PBEsol+DMFT at 600 K with a fixed double counting predicts that Pd2Si in P-62m has a share of the density of states projected onto magnetic ions at the poorer gap edge in dynamical mean-field theory (0 if there is no gap or a wide band sets it) of 0.00 %.

SOGGA11 gives antiperovskite Sr3PbO in Pm-3m a volume of 30.1 Å³ per atom. Experiment gives Sr3PbO (Pm-3m) a volume of 27.32 Å³/atom (diffraction).

r²SCAN gives ErSi on Si(111), with segregated H an interfacial energy γ of 0.80 J/m2.

HSE06+BSE predicts that scheelite-type CaMoO4 has an exciton binding energy (lowest direct state) of 1.619 eV, a first bright exciton energy EX of 3.393 eV and a n(589 nm) with excitonic effects of 2.111. When it is measured, the refractive index is 1.97 (powellite, at 589 nm, single listed index).

r²SCAN gives orthorhombic Ba3CaSi2 in Ibam, #72 (at 600 K) an a-axis lattice thermal conductivity of 0.45 W/m·K, a b-axis lattice thermal conductivity of 0.55 W/m·K and a c-axis lattice thermal conductivity of 0.74 W/m·K.

r²SCAN gives tetragonal Pb4MgTi2WO12 in I4/mmm, #139 an energy above hull (E_hull) of 26 meV per atom, a cohesive energy Ec of 5.52 eV per atom, a calculated density of 8.81 g cm⁻³ and a formation enthalpy with spin-orbit coupling of -2.223 eV per atom.

r2SCAN+rVV10 with HSE06 band edges predicts that the SiH/HfNBr vdW heterojunction (remark: this method failed a lab check: barrier for holes) has a valence band offset of HfNBr with respect to SiH of -1.44 eV.

r2SCAN+rVV10 predicts that trigonal Ca12Bi8Sc11NbS16 in P-3m1, #164 has a calculated density of 4.89 g cm⁻³, a decomposition energy (negative if stable) of 85 meV per atom, a cohesive energy Ec of 4.88 eV per atom and an electronic density of states at the Fermi level N(EF) of 0.28 per eV per atom.

r2SCAN+U predicts that Ag5Cu3F12 in P-62m has a minimum Cu–F interatomic distance of 1.88 Å and a minimum Ag–F interatomic distance of 2.29 Å.

r²SCAN gives monoclinic CuSn2Sb3(001) surface in Cm, #8 (slab: large) a DFT-r2SCAN adsorption energy of atomic oxygen of 0.618 eV, an E_ads of OOH (r2SCAN) of 3.61 eV and a r2SCAN adsorption energy of O relative to that of OOH of -2.99 eV.

r²SCAN gives tetragonal Li2InGaTe4 in I-4, #82 a me* of 0.27 m₀.

HSE06 gives triclinic CoV2O6(010) surface (terminated by O (out of 3 O), with 2 O (out of 3 O) and V beneath, from the bulk band edges) a surface EA of 5.27 eV.

r2SCAN+rVV10 predicts that tetragonal CaRhSb2 in P4/nmm, #129 (remark: doubtful) has a density of states within about 0.2 eV of the Fermi energy of 0.686 states/eV per atom.

HSE06 predicts that cubic La3AlO in Pm-3m, #221 (+1.12% shear strain between [110] and [001]) has a lowest zone-center optical phonon frequency (negative if imaginary) of 97.14 1/cm.

r2SCAN+U predicts that rhombohedral Tl2Co3AcF12 in R-3, #148 has an average QTAIM charge of Tl of 0.91 e, an average QTAIM charge of Co of 1.71 e, an average QTAIM charge of Ac of 2.50 e and an average QTAIM charge of F of -0.79 e.

r²SCAN predicts that cubic AuBi(110) surface in Fm-3m, #225 (10.3 Å film) has a density of states within about 0.2 eV of the Fermi energy of 0.608 states/eV per atom.